Computed values

At the r2SCAN+rVV10 level, Rb2Cu2ZrSe4 (space group C2/m) shows an energy above the convex hull of 0.0 meV/atom, a cohesive energy of 4.13 eV/atom, a density of states at the Fermi level of 0.06 per eV per atom, a bare Sommerfeld coefficient of 1.26 mJ/(mol K²) and a mass per unit volume of 5.39 g/cm3.

At the DFT (r2SCAN) level, GaCoTi2 (space group P4/mmm, no. 123) shows an energy above the convex hull of 49 meV/atom, a cohesive energy of 4.67 eV/atom, a density of states at the Fermi level of 0.34 per eV per atom, a bare Sommerfeld coefficient of 3.20 mJ/(mol K²) and a mass per unit volume of 6.40 g/cm3.

According to PBEsol, quasi-harmonic to first order, at constant pressure, with the electrons' part, if any, Na5Ca4As4O16F (space group I-4, no. 82) has a heat capacity at constant pressure at 300 K by PBEsol of 612 J/(mol K).

At the r2SCAN+DMFT at 600 K with a fixed double counting level, Fe2Er3Si3 (space group Cmcm, no. 63) (remark: 4f levels left out) shows a DMFT magnetic-ion character of the band-edge states (lesser of the two edge values, 0 if there is no gap or a broad band defines it) of 0.00 % and an electronic heat capacity coefficient by DMFT of 12.88 mJ/(mol K²).

At the DFT (r2SCAN) level, In2Sr8P (space group C2/m, no. 12) shows an energy above the convex hull of 62 meV/atom, a cohesive energy of 2.53 eV/atom, a density of states at the Fermi level of 0.60 per eV per atom, a bare Sommerfeld coefficient of 15.6 mJ/(mol K²) and a mass per unit volume of 3.24 g/cm3.

At the PBEsol+DMFT level, delafossite PdCoO2 (space group R-3m) shows a γ of 1.436 mJ/(mol K²). Experiment gives it a Sommerfeld coefficient of 1.28 mJ/(mol K²).

At the DFT (r2SCAN) level, Ga2AuLa (space group Cmcm, no. 63) shows an energy above the convex hull of 9 meV/atom, a cohesive energy of 4.05 eV/atom, a density of states at the Fermi level of 0.47 per eV per atom, a bare Sommerfeld coefficient of 4.44 mJ/(mol K²), a mass per unit volume of 8.94 g/cm3 and a formation energy with SOC of -0.809 eV/atom.

According to r2SCAN+rVV10, BiAuCaBa (space group F-43m, no. 216) has a CV at 50 K of 66.4 J/(mol K), a CV at 100 K of 88.4 J/(mol K), a CV at 200 K of 96.4 J/(mol K), a CV at 298 K of 98.4 J/(mol K), a CV at 600 K of 99.6 J/(mol K) and a CV at 1000 K of 99.6 J/(mol K).

At the r2SCAN, harmonic, at constant volume level, Sn4Ag4La3 (space group Immm, no. 71) shows a CV(298 K) from r2SCAN harmonic phonons of 268 J/(mol K).

According to DFT (r2SCAN), Co9Ta2Hf (space group R-3m, no. 166) has an energy above the convex hull of 63 meV/atom, a cohesive energy of 5.49 eV/atom, a density of states at the Fermi level of 1.15 per eV per atom, a bare Sommerfeld coefficient of 32.6 mJ/(mol K²), a mass per unit volume of 11.67 g/cm3 and a formation energy with SOC of -0.094 eV/atom.

According to DFT (r2SCAN), MgZr2N (space group R-3m) has a CV at 50 K of 15.2 J/(mol K), a CV at 100 K of 46.0 J/(mol K), a CV at 200 K of 75.6 J/(mol K), a CV at 298 K of 86.8 J/(mol K), a CV at 600 K of 96.0 J/(mol K) and a CV at 1000 K of 98.4 J/(mol K).

According to r2SCAN+rVV10, Er5Sb3 (space group P6_3/mcm, no. 193) has a CV at 50 K of 99.2 J/(mol K), a CV at 100 K of 162.4 J/(mol K), a CV at 200 K of 188.8 J/(mol K), a CV at 298 K of 194.4 J/(mol K), a CV at 600 K of 198.4 J/(mol K) and a CV at 1000 K of 199.2 J/(mol K).